GFN1-xTB (tight binding) predicts that monoclinic AsB4N2P (#6) (remark: without LO-TO splitting) has a highest-frequency Γ mode without LO–TO splitting of 968 cm⁻¹.
r²SCAN gives triclinic Ba3Ga4O9 (#2) an elastic tensor component C44 of 28.3 GPa, an elastic tensor component C55 of 28.0 GPa, an elastic tensor component C66 of 21.7 GPa, an elastic tensor component C14 of -2.5 GPa, an elastic tensor component C15 of -7.4 GPa and an elastic tensor component C16 of 5.1 GPa.
r²SCAN+rVV10 gives tetragonal Br2Cs2F2Pb (#139) a heat of formation of -2.25 eV per atom.
r²SCAN predicts that amorphous Ga0.37In0.33Sn0.3O1.65 (remark: a learned potential made the glass) has a DC dielectric constant of 13.127.
r²SCAN+rVV10 gives rhombohedral Bi2S3 (#166) a density of 6.52 g/cc, an E_compound − E_competing phases of 33 meV per atom and a cohesive energy of the solid of 3.26 eV per atom. In the lab, Bi2S3 (Pnma) shows a cohesive energy of 1393.7 kJ/mol (298.15 K, enthalpy of atomisation at 298 K). In the lab, Bi2S3 (bismuthinite, Pnma) shows a density of 6.8 g/cm³ (specific gravity of mineral).
r²SCAN+D3(BJ) predicts that monoclinic C8H4N2Se2 (#14) (same cell size and shape as C8H4N2S2) has a directional harmonic mean hole mass ⟨1/mh*⟩⁻¹ of 2.231 m₀.
r²SCAN gives monoclinic BiO3Sm (#12) a hole effective mass at 13° from [10−1] of 0.98 m₀, a hole mass along the b-axis of 2.0 m₀ and a hole effective mass at 27° from [101] of 7.0 m₀.
r²SCAN+rVV10 gives BCl3 (P63/m) a ΔE_hull of 0.0 meV per atom, a cohesive energy of the solid of 3.73 eV per atom and a density of 1.96 g/cc. As measured, BCl3 (hexagonal, P63) has a density of 1.8 g/cm³ (calculated from crystal structure).
r²SCAN+rVV10 predicts that antimony-121 Mössbauer spectra of hexagonal Ca6IrSb2 (#189) has a Sb IS vs. InSb of 1.44 mm/s.
r²SCAN gives tetragonal AuBa2Pt3Si4 (#115) a bandgap calculated with spin–orbit coupling (SOC) of 0.00 eV.
HSE predicts that a random alloy of Fe0.5Ga1.5O3 (R-3c) has a calculated band gap of 3.68 eV. Experiment gives Fe0.5Ga1.5O3 (alloy, C2/m) a band gap of 2.78 eV (film, doped, optical transmission).
r²SCAN+rVV10 gives orthorhombic CoNi2PZr (#59) (remark: the magnetic order is undecided) a site magnetic moment (max.) of 1.75 Bohr magnetons, a magnetisation μ0M of 0.35 T, a modulus of the electron spin polarization P(EF) of 29 % and an energy change from FM to the most stable non-FM ordering of 1 meV per magnetic atom.